{"formula": "BaTi2Sb2", "sg": "I4/mmm", "xc": "DFT-r2SCAN", "net magnetization [Bohr magnetons per atom]": 0.00}
{"formula": "ThCr2Si2-type LaCo2P2", "sg": "I4/mmm", "case": "at 2 GPa", "xc": "DFT-HSE06", "net magnetization [Bohr magnetons per atom]": 0.34, "lab value": "LaCo2P2 (I4/mmm) at ambient pressure: saturation moment per atom 0.16 μB"}
{"formula": "RuSrTeO6", "sg": "P312", "case": "under uniaxial strain of -2.4% in the [0001] direction", "xc": "mBJ", "net magnetization [Bohr magnetons per atom]": 0.22}
{"formula": "Tl2CoBr4", "sg": "P21/m", "xc": "r²SCAN+U+rVV10", "net magnetization [Bohr magnetons per atom]": 0.00}
{"formula": "Cr3KO5", "sg": "C2/m", "xc": "r²SCAN+U", "net magnetization [Bohr magnetons per atom]": 0.33}
{"formula": "Ti2Ir6B", "sg": "Fm-3m", "xc": "DFT-r2SCAN", "net magnetization [Bohr magnetons per atom]": 0.00}
{"formula": "Ba2SrIn2O6", "sg": "I4/mmm", "xc": "DFT-r2SCAN", "net magnetization [Bohr magnetons per atom]": 0.00}
{"formula": "HfCo2In", "sg": "Fm-3m", "xc": "MS2", "net magnetization [Bohr magnetons per atom]": 0.27}
{"formula": "CrFeCoSi", "sg": "F-43m", "xc": "WC", "remark": "doubtful", "net magnetization [Bohr magnetons per atom]": 0.63, "lab value": "CrFeCoSi (alloy, Fm-3m): saturation moment per atom 0.705 μB (saturation magnetization)"}
{"formula": "TiTbO3Cl", "sg": "C2/m", "xc": "DFT-r2SCAN", "remark": "4f moments left out", "net magnetization [Bohr magnetons per atom]": 0.00}
{"formula": "calcite-type CrBO3", "xc": "r²SCAN+U", "net magnetization [Bohr magnetons per atom]": 0.60}
{"formula": "NpMnKCl6", "sg": "P-31c", "xc": "r²SCAN+U+rVV10", "net magnetization [Bohr magnetons per atom]": 0.00}
{"formula": "Y7B3", "sg": "P21/m", "xc": "DFT-r2SCAN", "remark": "the magnetic order is undecided", "net magnetization [Bohr magnetons per atom]": 0.24}
{"formula": "Sc5Te4Se4", "sg": "C2/m", "xc": "r²SCAN+rVV10", "net magnetization [Bohr magnetons per atom]": 0.00}
{"formula": "Tc3SmB2", "sg": "P6/mmm", "xc": "DFT-r2SCAN", "remark": "4f moments left out", "net magnetization [Bohr magnetons per atom]": 0.00}
{"formula": "LaCrCl2F4", "sg": "I4/mmm", "case": "spins alternating (110) planes", "xc": "DFT-PBEsol", "net magnetization [Bohr magnetons per atom]": 0.00}
{"formula": "URhIn5", "sg": "P4/mmm", "xc": "DFT-r2SCAN", "net magnetization [Bohr magnetons per atom]": 0.00}
{"formula": "Hg5S4O14", "sg": "C2", "xc": "rev-vdW-DF2", "net magnetization [Bohr magnetons per atom]": 0.00}
{"formula": "Sc2Sr3O5Cl2", "sg": "I4/mmm", "xc": "DFT-r2SCAN", "net magnetization [Bohr magnetons per atom]": 0.00}
{"formula": "Ga2ZnAu2", "sg": "P-3m1", "xc": "DFT-r2SCAN", "net magnetization [Bohr magnetons per atom]": 0.00}
{"formula": "Co5Y2P2", "sg": "P4/mmm", "case": "+1.5% (001) biaxial strain", "xc": "MGGAC", "remark": "doubtful: the run may have ended in a false, metastable or unconverged electronic or spin state", "net magnetization [Bohr magnetons per atom]": 0.43}
{"formula": "ordered Zr0.5Ti0.5I3", "sg": "C2/m", "xc": "r²SCAN+U+rVV10", "net magnetization [Bohr magnetons per atom]": 0.00}
{"formula": "ordered BiSbTe0.5Se2.5S", "sg": "Cm", "xc": "r²SCAN+rVV10", "net magnetization [Bohr magnetons per atom]": 0.00}
{"formula": "Ga5Y3O12 garnet", "xc": "DFT-HSE06", "net magnetization [Bohr magnetons per atom]": 0.00}
{"formula": "VTiMnSe4", "sg": "Cm", "case": "moments alternating up-down-up-down", "xc": "DFT-r2SCAN", "net magnetization [Bohr magnetons per atom]": 0.00}
{"formula": "MoCuO3F2", "sg": "P21/m", "xc": "DFT-r2SCAN", "net magnetization [Bohr magnetons per atom]": 0.00}
{"formula": "Fe2LaRaO5", "sg": "Pmma", "xc": "r²SCAN+U", "net magnetization [Bohr magnetons per atom]": 0.00}
{"formula": "Al4AuCo3", "sg": "P4/mmm", "xc": "DFT-r2SCAN", "net magnetization [Bohr magnetons per atom]": 0.31}
{"formula": "Hf2Zr3VN6", "sg": "P-62m", "xc": "DFT-HSE06", "net magnetization [Bohr magnetons per atom]": 0.08}
{"formula": "CrB-type ScSi", "xc": "DFT-r2SCAN", "net magnetization [Bohr magnetons per atom]": 0.00}
{"formula": "MgZn2-type Os2Gd", "xc": "DFT-r2SCAN", "net magnetization [Bohr magnetons per atom]": 2.22, "lab value": "saturation moment per atom 2.23 μB (MgZn2 type, 0 K)"}
{"formula": "NiCoIr2O6", "sg": "I41/amd", "xc": "r²SCAN+U", "remark": "the magnetic order is undecided", "net magnetization [Bohr magnetons per atom]": 0.30}